Q: What does PBEsol give for the titanium ruthenium carbide Ti2RuC (space group P6_3/mmc)?
A: The bulk modulus is 222 GPa.

Task: estimate the HSE06 result for the magnesium tungsten oxide MgWO4 (space group P-1).
Answer: theoretical band gap 4.5 eV
In the lab, MgWO4 (wolframite, monoclinic, P2/c) shows a band gap of 4.06 eV.

Task: estimate the r2SCAN result for the (130) surface plane of radium nickel silicide RaNiSi (space group C2/m) (nonmagnetic calculation).
Answer: work function 3.1 eV

Task: estimate the PBE result for TaTi3Zn2Si2 (space group Cmcm).
Answer: density of states within about 0.4 eV of the Fermi level 0.587 states/eV per atom